{"formula": "monoclinic CaPu(PO₄)₂", "sg": "C2/m", "xc": "r2SCAN+U", "cell volume per atom [Å3/atom]": 13.5}
{"formula": "orthorhombic Ca₃Bi₂O", "sg": "Pbam", "xc": "r2SCAN+rVV10", "bulk modulus K [GPa]": 41}
{"formula": "orthorhombic CuNi₃O₄", "sg": "Cmmm", "xc": "HSE06 hybrid DFT", "remark": "the magnetic order is undecided", "magnetic moment per atom [μB/atom]": 0.00}
{"formula": "Ba5CaTe6", "sg": "C2/m", "case": "at 300 K", "xc": "r2SCAN+rVV10", "cubic anharmonicity of the forces at classical thermal amplitudes as a percentage of the harmonic term": 21, "percentage of the inverse lifetime of heat-carrying phonons due to four-phonon collisions": 11, "wave-like tunneling share of κ_L in percent": 7}
{"formula": "Cd4SbAs3Br4", "sg": "Cm", "xc": "HSE06+D3(BJ)", "remark": "doubtful: it includes the strain energy of another functional's geometry", "E_mix (ref. CdSbBr and CdAsBr, both P21/m) [meV per atom]": 3.812}
{"formula": "orthorhombic Cs₂CeHgCl₆", "sg": "Pmmn", "xc": "r2SCAN+rVV10", "calculated band gap [eV]": 0.56}
{"formula": "tetragonal La₂Pt₄Zn₃In", "sg": "P4̄m2", "xc": "r2SCAN meta-GGA", "width of the photon-energy range with hyperbolic dispersion [eV]": 0.00, "mean imaginary part of the interband dielectric function from 800 to 2500 nm": 47}
{"formula": "trigonal In₄NAs₃", "sg": "P3m1", "case": "P = 6 GPa", "xc": "GFN1-xTB (tight binding)", "lowest q = 0 optical phonon frequency ν_opt (minus sign if imaginary) [cm^-1]": -40.11}
{"formula": "tetragonal Ru₃Ni₂Cu", "sg": "P4mm", "xc": "LAK", "density of states within about 0.2 eV of the Fermi energy [states/eV per atom]": 1.167}
{"formula": "delafossite copper gallium oxide", "sg": "R3̄m", "xc": "HSE06 hybrid DFT", "cell volume per atom [Å3/atom]": 11.0, "lab value": "volume 11.32 Å³/atom (diffraction)"}
{"formula": "orthorhombic Sn₃Te₂Se", "sg": "Immm", "xc": "r2SCAN+rVV10", "localised surface plasmon Q factor (−ε_1/ε_2) for 633 nm light": 0.22, "solar absorptance of an opaque sample [%]": 33, "T_lum (film thickness 10 nm) [%]": 10, "width of the photon-energy range with hyperbolic dispersion [eV]": 0.00, "mean imaginary part of the interband dielectric function from 800 to 2500 nm": 38}
{"formula": "rhombohedral BaMg₂(PO₄)₂", "sg": "R3̄", "xc": "r2SCAN meta-GGA", "elastic stiffness constant C11 [GPa]": 218, "elastic stiffness constant C12 [GPa]": 65.0, "elastic stiffness constant C13 [GPa]": 38.6, "elastic stiffness constant C33 [GPa]": 74.9, "elastic stiffness constant C44 [GPa]": 49.6, "elastic stiffness constant C14 [GPa]": -6.8}
{"formula": "orthorhombic TiRuSi", "sg": "Pnma", "case": "holes in the valence band", "xc": "HSE06 + SOC", "peak thermoelectric power factor per relaxation time at 300 K [×10¹⁰ W/(m K² s)]": 3.8, "peak thermoelectric power factor per relaxation time at 600 K [×10¹⁰ W/(m K² s)]": 7.1, "peak thermoelectric power factor per relaxation time at 900 K [×10¹⁰ W/(m K² s)]": 14}
{"formula": "gallium(III) arsenide", "case": "substitutional S on the As site paired with substitutional S on the As site", "xc": "HSE06 hybrid DFT", "magnetic moment (q = +2) [μB]": 0}
{"formula": "rhombohedral La₂SnTe", "sg": "R3̄m", "xc": "r2SCAN+rVV10", "interband contribution to ε_2 at 3 eV": 8.1, "interband contribution to ε_2 at 5 eV": 7.5}
{"formula": "triclinic Dy₂Cu(SO₄)₂(TeO₃)₂", "sg": "P1̄", "xc": "r2SCAN meta-GGA", "u_rms(Dy) along a at 298 K [Å]": 0.078, "square root of the b-axis mean-square displacement of Dy at 298 K [Å]": 0.075, "298 K rms displacement ⟨u_c²⟩^(1/2) of dysprosium atoms [Å]": 0.080, "u_rms(Cu) along a at 298 K [Å]": 0.073, "square root of the b-axis mean-square displacement of Cu at 298 K [Å]": 0.097, "298 K rms displacement ⟨u_c²⟩^(1/2) of copper atoms [Å]": 0.090}